1. millerite (nickel sulphide) (R3m, rhombohedral): r2SCAN volume per atom 13.9 A^3/atom [lab value: volume = 13.96 Å³/atom (diffraction)]
2. AuSiP (P6̄m2, hexagonal): optB86b-vdW volume per atom 20.3 A^3/atom
3. Ba₃WO₆ (tribarium tungstate) (P2₁/c, monoclinic): HSE06 volume per atom 16.9 A^3/atom
4. Li3Sb (Fm-3m): r2SCAN volume per atom 17.4 A^3/atom [lab value: volume = 17.64 Å³/atom (diffraction)]